[experimental] Er7C2I12N (P-1, 44 atoms per cell, diffraction): volume of the conventional unit cell = 1477 Å³
[experimental] Y3Sc2Al3O12 (garnet, Ia-3d, Z = 8): volume of the conventional unit cell = 1848 Å³
[experimental] TiFeSi2 (Pbam, 48 atoms per cell, diffraction): volume of the conventional unit cell = 626.3 Å³
[experimental] NdCrO4 (I41/amd, 24 atoms per cell, diffraction): volume of the conventional unit cell = 335.7 Å³
[experimental] Fe17Lu2 (Th2Ni17 type, P63/mmc, 38 atoms per cell): volume of the conventional unit cell = 501.1 Å³
[experimental] La5V3Se6O7 (Pmmn, 42 atoms per cell, 293 K, diffraction): volume of the conventional unit cell = 744 Å³
[experimental] Mn4(BeSiO4)3S (helvite, P-43n, Z = 2): volume of the conventional unit cell = 569.7 Å³
[experimental] PtGe (Pnma, 8 atoms per cell, powder, X-ray diffraction): volume of the conventional unit cell = 130.7 Å³
[experimental] TePb (Fm-3m, Z = 4, diffraction): volume of the conventional unit cell = 268.8 Å³
[experimental] H3Rh(CN)6 (trigonal, P-31m, 16 atoms per cell): volume of the conventional unit cell = 219.5 Å³
[experimental] La2Pd2Mg (Mo2FeB2 type, P4/mbm, Z = 2): volume of the conventional unit cell = 249.3 Å³
[experimental] RaF2 (Fm-3m, Z = 4, diffraction): volume of the conventional unit cell = 258.2 Å³
[experimental] LaPb3 (Pm-3m, 4 atoms per cell, diffraction): volume of the conventional unit cell = 117.1 Å³
[experimental] HoSe (Fm-3m, 8 atoms per cell): volume of the conventional unit cell = 181.9 Å³
[experimental] CaPt2 (MgCu2 type, Fd-3m, Z = 8): volume of the conventional unit cell = 443.3 Å³
[experimental] CoH12Br2O14 (P-3m1, 29 atoms per cell, 296 K, diffraction): volume of the conventional unit cell = 305.3 Å³
[experimental] CoC6O8N10H16 (P-1, Z = 1, 193 K, diffraction): volume of the conventional unit cell = 359.2 Å³
[experimental] NaH4IO2 (P-1, 16 atoms per cell, 100 K, diffraction): volume of the conventional unit cell = 243 Å³
[experimental] C6H5O (P-1, 48 atoms per cell, 298 K, diffraction): volume of the conventional unit cell = 439.8 Å³
[experimental] MoNi4 (β, tetragonal, I4/m, Z = 2): volume of the conventional unit cell = 116 Å³
[experimental] Cu2H3C3Br2N3 (P63mc, 78 atoms per cell, 150 K, diffraction): volume of the conventional unit cell = 1128 Å³
[experimental] Sc5Ir4Si10 (Sc5Co4Si10 type, P4/mbm, Z = 2): volume of the conventional unit cell = 618.3 Å³
[experimental] BaPd2As2 (CeMg2Si2 type, P4/mmm, Z = 1): volume of the conventional unit cell = 108.8 Å³
[experimental] LiAl (Fd-3m, Z = 8, 300 K): volume of the conventional unit cell = 258.4 Å³